Simulation summary

crystal & space group & case & method & remark & calculated energy gap [eV] & experiment \\
\hline
Er-Cu-Al-Sn compound Er$_3$CuAl$_3$Sn$_2$ & P$\bar{6}$2m, no. 189 & - & DFT (r2SCAN) & 4f levels left out & 0.0 & - \\
AgZnAlS3 & Cm & on the lattice of AgZnGaS3 & GW (G₀W₀@HSE06) & - & 2.9 & - \\
tetragonal AuPd$_{2}$Zr & I4/mmm & - & r2SCAN+SOC & - & 0.0 & - \\
monoclinic Zn$_{2}$Si$_{2}$As$_{3}$P & C2 & - & hybrid DFT (HSE06) & - & 1.8 & - \\
monoclinic MoInF$_{6}$ & C2/m & - & hybrid DFT (HSE06) & - & 3.3 & - \\
tetragonal CuPaP$_{2}$ & I4/mmm & - & hybrid DFT (HSE06) & - & 0.0 & - \\
monoclinic PbCdNaKS$_{4}$ & C2 & - & TPSSh & - & 2.1 & - \\
cubic FeAgFr$_{2}$F$_{6}$ & Fm$\bar{3}$m & - & hybrid DFT (HSE06) & - & 4.0 & - \\
β-Li$_{3}$PO$_{4}$ & Pmn2$_{1}$ & [100] axis strained uniaxially by -3% & DFT (r2SCAN) & - & 6.8 & unstrained Li3PO4 (Pnma): optical gap 8.16 eV (single crystal, 293 K, optical absorption edge at K = 100 cm-1) \\
orthorhombic InZn$_{2}$OF$_{5}$ & Cmmm & - & hybrid DFT (HSE06) & - & 3.5 & - \\
CaSiO$_{3}$-walstromite & - & - & hybrid DFT (HSE06) & - & 6.6 & - \\
monoclinic Ga$_{2}$GeSe$_{6}$ & C2/c & - & hybrid DFT (HSE06) & - & 2.4 & - \\
monoclinic ScAsO$_{4}$ & P2$_{1}$/c & - & hybrid DFT (HSE06) & - & 3.9 & - \\
Ti2ZrSnS8 & P2/m & on the lattice of Hf2ZrSnS8 & evGW0@r2SCAN & - & 1.2 & - \\
CoGe2N2S2 & C2/m & at 2 GPa & hybrid DFT (HSE06) & doubtful: a missing or small moment may come from starting with too little spin, or none & 0.0 & - \\
triclinic C$_{12}$H$_{8}$F$_{3}$N$_{3}$O & P$\bar{1}$ & - & hybrid DFT (HSE06) & - & 3.4 & - \\